DFT results

Within r2SCAN, Bi11O16(PO4) (P1) is found to have a computed energy gap of 1.51 eV.
monoclinic KTi2Cl6 (C2/m) was studied in HSE06, where its computed energy gap equals 0.98 eV.
monoclinic V8CrW3 (C2/m) was studied in HSEsol, where its computed energy gap equals 0.00 eV.
tetragonal HgI (I4/mmm) (at 0.5 GPa) was studied in HSE06+D3, where its computed energy gap equals 2.34 eV. Experimentally, HgI (I4/mmm) has a band gap of 2.37 eV (at 300 K, by optical absorption, on a single crystal).
Within HSE06, orthorhombic RbTlAu2S2 (Amm2) is found to have a computed energy gap of 1.89 eV.
Within HSE06, BaMoWO6 (P-31m) is found to have a computed energy gap of 0.00 eV.
monoclinic Ag2MnF6 (C2/m) was studied in optB86b-vdW, where its computed energy gap equals 1.45 eV.
Sr2HfZrF12 (C222) (on the lattice of Ba2HfZrF12) was studied in HSE06, where its computed energy gap equals 8.65 eV.
Within PBEsol, Ta3Au3Zn3Al2Ga (P-1) is found to have a computed energy gap of 0.00 eV.
In4NAs3 (P3m1) (+2% uniaxial strain along [0001]) was studied in HSE06, where its computed energy gap equals 0.00 eV.
Within HSE06, monoclinic In2NbSbO8 (P2) is found to have a computed energy gap of 4.17 eV.
Be2Zn3CdSe2Te4 (C2) was studied in DD-r²SCANH, where its computed energy gap equals 2.51 eV.
Within HSE06, RbScSSe (R3m) is found to have a computed energy gap of 2.49 eV.
Within HSE06, hexagonal YSF (P-6m2) is found to have a computed energy gap of 2.79 eV.
Within HSEsol, AuTeI (P21/c) is found to have a computed energy gap of 1.52 eV. Measurements on it find an optical gap of 0.9 eV (approximate value, spectral reflectance).
Within r2SCAN, tetragonal RbNa2AgO2 (I4/mmm) is found to have a computed energy gap of 2.13 eV.